First-principles data

| compound | symmetry | case | functional | remark | result | lab value |
|---|---|---|---|---|---|---|
| Al₄Fe₈Y | I4/mmm | - | r²SCAN | - | nearest-neighbour Fe–Fe distance 2.49 Å; nearest-neighbour Fe–Al distance 2.61 Å; nearest-neighbour Y–Al distance 2.97 Å | - |
| Pd₂Mg₂Si₃ | C2/m | - | r²SCAN | - | modulus of the palladium nuclear quadrupole coupling e²Qq/h 42.1 MHz; max. NQR freq. (Pd) 12.4 MHz | - |
| Hf₂UN₄ | Cmcm | - | r²SCAN | - | net spin moment 0.0 μB per atom | - |
| rhombohedral barium titanate | - | - | HSE | - | theoretical smallest direct band-gap energy Eg,dir 4.33 eV | BaTiO3 (tetragonal, P4mm): smallest direct gap 3.05 eV (single crystal, 298 K, from k^2 extrapolation, optical absorption edge) |
| BaN2 | C2/c | - | r²SCAN | - | net spin moment 0.0 μB per atom | - |
| Zn₃Cu₂Ni₃ | Immm | -1.5% equibiaxial strain in (001) | r²SCAN | - | a 2.731 Å; b 4.018 Å; lattice parameter c 16.59 Å; density ρ 9.109 g/cc; mean nearest-neighbor separation 2.430 Å; shortest bond length from Ni to its first coordination sphere 2.429 Å | - |
| ZnIrRhY₂ | Imm2 | - | r²SCAN | - | Im ε_inter at ħω = 3 eV 15; Im ε_inter at ħω = 5 eV 6.7 | - |
| MgCuO2 | Cmme | Au substituting for Cu, 1 in 8 | r²SCAN | - | density of electronic states g(E) within roughly 0.4 eV on either side of the Fermi level 0.249 states/eV per atom | - |
| YLa₃Se₆ | R-3 | - | HSE | - | theoretical E_gap 3.2 eV | - |
| Ga₃CuPr | I4mm | - | r²SCAN | - | resistivity–mean free path product along the worst axis 21.5 ×10⁻¹⁶ Ω m² | - |
| AlCrY₂O₆ | P4/mmm | - | AM05 | not the ground state | mean atomic volume 10 Å^3/atom | - |
| Ba4TiO6 | R-3c | - | r²SCAN | - | formation energy -3.0 eV atom⁻¹ | - |
| BaRhO6I | P312 | - | GGA-PBEsol | doubtful: two programs disagree under PBEsol | harmonic mean of the directional hole effective masses 2.342 mₑ | - |
| Ti2In5 | P4/mbm | dilute Sb solute | r²SCAN | it replaces In | heat of solution ΔH_sol at the solubility limit 0.38 eV; solute relaxation volume 0.1 Å³ per solute atom | - |
| B1 rubidium fluoride | - | - | GGA-PBE | - | mean atomic volume 24 Å^3/atom | volume 22.43 Å³/atom (diffraction) |
| Rb2Hg7 | P-3m1 | - | r²SCAN | - | Bader volume averaged over Rb sites 28.2 Å³; Bader volume averaged over Hg sites 32.3 Å³ | - |
| Co8Ir2Pd9Sn | P4/mmm | double counting: fixed, bands: r2scan, kelvin: 600 | r²SCAN+DMFT at 600 K with a fixed double counting | - | magnetic-ion character at the poorer band edge in DMFT, set to 0 if gapless or if a wide band determines the gap 0.00 % | - |
| LaNa₂Cs₃F₉ | P-3m1 | - | HSE | - | theoretical E_gap 0.0 eV | - |
| AgTi₂N | Cmcm | - | r²SCAN | - | ε1 at 633 nm -2.4; imaginary part of the dielectric function at 633 nm 19 | - |
| OsKCl₂F₆ | Pmmn | - | r²SCAN+rVV10 | - | net spin moment 0.0 μB per atom | - |
| Sr4SeS3 | C2/m | (101) surface, ending in Sr4SeS3 over Sr4SeS3, from the bulk band edges | HSE | - | surface electron affinity 1.8 eV | - |
| LaNi4Ga6 | P-6m2 | - | r²SCAN | - | La 5d PDOS at EF (states/eV/La atom) 0.66; La 4f PDOS at EF (states/eV/La atom) 0.084; Ni 3d PDOS at EF (states/eV/Ni atom) 0.61; Ga 4s PDOS at EF (states/eV/Ga atom) 0.060; Ga 4p PDOS at EF (states/eV/Ga atom) 0.25 | - |
| Sn₂CuZr | P4/nmm | - | r²SCAN | - | mean atomic volume 20 Å^3/atom | - |
| SbPbF₇ | P-1 | - | HSE | - | me* 1.01 mₑ | - |